Simulation summary

tetragonal AgHBr2 (space group I4/mcm) by WC => electron effective mass 0.19 m_e
Ca5Se4Te (space group I4/m) by GGA-PBEsol (remark: doubtful) => electron effective mass 0.37 m_e
tetragonal AgPS3 (space group P42/mnm) by r2SCAN+rVV10 => electron effective mass 3.20 m_e
monoclinic Na2ZnPtO4 (space group P2/m) by r²SCAN => electron effective mass 0.86 m_e
triclinic Li3FeV(PO4)2F2 (space group P-1) by r2SCAN+U => electron effective mass 5.90 m_e
monoclinic BaCu2F8 (space group C2) by r²SCAN => electron effective mass 7.80 m_e
Pb3As2Te6 (space group R-3m) by r2SCAN+rVV10 => electron effective mass 0.42 m_e
monoclinic MgHfF6 (space group C2/m) by r²SCAN => electron effective mass 0.62 m_e
orthorhombic CsRb3Br4F4 (space group Amm2) by mBEEF => electron effective mass 1.55 m_e
cubic Mg6ZrO8 (space group Fm-3m) by PBEsol+U+D3(BJ)-ATM => electron effective mass 0.37 m_e
Rb2SnBr2Cl4 (space group I4/mmm) by r2SCAN+rVV10 => electron effective mass 0.44 m_e
rhombohedral MgCd4S2Se3 (space group R3m) by HSE => electron effective mass 0.15 m_e
monoclinic C7H3F2N (space group P21/m) by HSE06+D3 => electron effective mass 2.47 m_e
monoclinic C2H10CdCl4N2 (space group P21/c) by r2SCAN+rVV10 => electron effective mass 0.61 m_e
NpGe2F8 (space group C2/m) by r2SCAN+rVV10 => electron effective mass 30.00 m_e
tetragonal BaAu2Te2 (space group I41/amd) by r2SCAN+rVV10 => electron effective mass 0.32 m_e
Li2ThSnSe4 (space group P2/m) by GGA-PBEsol => electron effective mass 0.68 m_e
orthorhombic MgCd2SSe2 (space group Cmc21) by TASK => electron effective mass 0.24 m_e
trigonal BaTiP2S8 (space group P-3) by WC => electron effective mass 1.65 m_e
CsNaZnO2 (space group C2/c) by GGA-PBEsol => electron effective mass 0.31 m_e
α-Ga2O3 by M06-SX => electron effective mass 0.25 m_e [lab value: Ga2O3 (alpha (corundum, rhombohedral), R-3c): electron mass 0.316 m_e (film, along c, infrared ellipsometry)]
monoclinic Na2LiSc3Se6 (space group C2/m) by r²SCAN => electron effective mass 0.70 m_e
tetragonal Rb2PtBr2Cl4 (space group I4/mmm) by r2SCAN+rVV10 => electron effective mass 0.61 m_e
triclinic Cs4Te3Se3 (space group P1) by r²SCAN => electron effective mass 0.48 m_e
K4IO5 (space group I4) by r²SCAN => electron effective mass 4.10 m_e
tetragonal GaBN2 (space group P-4m2) by optB88-vdW => electron effective mass 0.48 m_e
tetragonal MgBePb2P4 (space group I-4) by GGA-PBEsol (remark: doubtful: the gap is so narrow that the bands may be inverted) => electron effective mass 0.21 m_e
tetragonal Cs2CuHgF6 (space group I4/mmm) by r²SCAN => electron effective mass 2.60 m_e
orthorhombic Li2InCl3 (space group Immm) by r2SCAN+SOC => electron effective mass 0.57 m_e
monoclinic GeSi13 (space group Cm), at 1.5 GPa by DFT-LDA (remark: doubtful) => electron effective mass 0.25 m_e
triclinic C14H10N2O2 (space group P-1) by r2SCAN+rVV10 => electron effective mass 5.90 m_e
RbBaVSe4 (space group P21/m) by r2SCAN+rVV10 => electron effective mass 2.60 m_e